crystal  symmetry  case  functional  cell volume per atom [Å³ per atom]  lab value
Na3MnCr2S6  C2/m  -  r2SCAN meta-GGA  18.1  -
MnRbSb  P4/nmm  -  r2SCAN+rVV10  31.0  volume 31.60 Å³/atom (diffraction)
Ni3VO8As  C2/m  -  r2SCAN+U  10.6  -
CeBa2Rb3O6  C2/m  -  r2SCAN meta-GGA  20.7  -
Fe2CoMn  P4/mmm  2/2 superlattice  MEAM (force field)  11.8  -
SnPtEr  P-62m  -  r2SCAN meta-GGA  21.1  -
RbK3Cl8F4  I4/mmm  -  PET-MAD-S 1.6+D3(BJ) (machine-learned potential)  24.5  -
Sc4Sb3Te  Cmmm  -  r2SCAN+rVV10  25.2  -
CsNaPuO3  P21/m  -  r2SCAN meta-GGA  20.1  -
TaSnCu2Te5  P2/c  -  r2SCAN+rVV10  28.7  -
stannite SnMnCu2S4  I-42m  -  AM05  19.9  -
Ga4NiPdTi2  Amm2  -  r2SCAN meta-GGA  14.9  -